* Ni3TeO6 in Pc, no. 7: r²SCAN energy of formation -1.14 eV per atom [observed: Ni3TeO6 (R3): formation enthalpy = -1265 kJ/mol (powder, 298 K, transpiration vapour pressure)]